First-principles data

| crystal | symmetry | case | experiment | functional | remark | result |
|---|---|---|---|---|---|---|
| RbBi2 | Fd-3m | - | Debye temperature = 127 K (single crystal, calorimetric, low-temperature specific heat) | r²SCAN+rVV10 | metallic, and in good metals electrons carry most of the heat | bulk modulus divided by modulus of rigidity 3.11; longitudinal sound velocity 2.51 km/s; vt 1.19 km/s; average sound velocity 1.34 km/s; Debye characteristic temperature 120 K; minimal lattice thermal conductivity (k_min) 0.25 W/(m K) |
| As₂Se₃ | R3̄m, no. 166 | electrons as charge carriers | - | r²SCAN+SOC | The undoped crystal's own electrons and holes change the coefficient by 10 μV/K or more up to 10¹⁸ per cm³ at 600 K and up to 10¹⁹ at 900 K, and the second set's often at heavier doping and lower temperature too. Those values hang on the gap, and on giving electrons and holes the same relaxation time. r2SCAN usually makes a gap too narrow. HSE06 gives these bands a gap of 0.74 eV | Seebeck coefficient S at T = 300 K and doping concentration 1e+18 cm⁻³ -335 μV K⁻¹; Seebeck coefficient S at T = 300 K and doping concentration 1e+19 cm⁻³ -191 μV K⁻¹; Seebeck coefficient S at T = 300 K and doping concentration 1e+20 cm⁻³ -93 μV K⁻¹; Seebeck coefficient S at T = 300 K and doping concentration 1e+21 cm⁻³ -47 μV K⁻¹ |
| C5H7N3O2 | P-1 | - | - | r²SCAN+rVV10 | - | bulk modulus divided by modulus of rigidity 2.04; longitudinal sound velocity 4.19 km/s; vt 2.28 km/s; average sound velocity 2.55 km/s; Debye characteristic temperature 369 K; minimal lattice thermal conductivity (k_min) 1.2 W/(m K) |
| AgCuS | Cmcm, no. 63 | valence-band holes | - | r²SCAN+SOC | The undoped crystal's own electrons and holes change the coefficient by 10 μV/K or more up to 10¹⁹ per cm³ at 600 K and up to 10²⁰ at 900 K, and the second set's often at heavier doping and lower temperature too. Those values, of which some even have their sign reversed, hang on the gap, and on giving electrons and holes the same relaxation time. r2SCAN usually makes a gap too narrow. HSE06 gives these bands a gap of 1.03 eV | maximum power factor divided by relaxation time at 300 K with a Seebeck coefficient magnitude of at least 100 μV/K 4.9 ×10¹⁰ W/(m K² s) |
| CuTaO3 | C2/m | - | - | r²SCAN shifted to the HSE06 gap | - | threshold energy for direct absorption of 1 per micrometer 2.93 eV; theoretical absorption edge offset above Eg 0.05 eV; direct contribution to the absorption coefficient at 589 nm 0.00 per μm; ideal solar cell efficiency for a 0.5 μm thick absorber with direct absorption only 4.9 % |
| CaMg₂SbAs | P3m1, no. 156 | valence-band holes | - | r²SCAN+SOC | The undoped crystal's own electrons and holes change the coefficient by 10 μV/K or more up to 10¹⁸ per cm³ at 900 K, and the second set's often at heavier doping and lower temperature too. Those values hang on the gap, and on giving electrons and holes the same relaxation time. r2SCAN usually makes a gap too narrow. HSE06 gives these bands a gap of 1.36 eV | (PF/τ)_max (300 K) 4.7 ×10¹⁰ W/(m K² s); (PF/τ)_max (600 K) 14 ×10¹⁰ W/(m K² s); (PF/τ)_max (900 K) 25 ×10¹⁰ W/(m K² s) |
| K₂LiMnH₆ | P3̄m1, no. 164 | - | - | DFT-r2SCAN | - | E_hull 0.0 meV atom⁻¹; atomisation energy per atom 2.34 eV/atom; density ρ 1.80 g/cm3 |
| crystalline HfWC₂/amorphous Al₂O₃ interface | - | - | - | DFT-r2SCAN | a learned potential made the glass; this method failed its lab check | effective work function (EWF) 3.852 eV |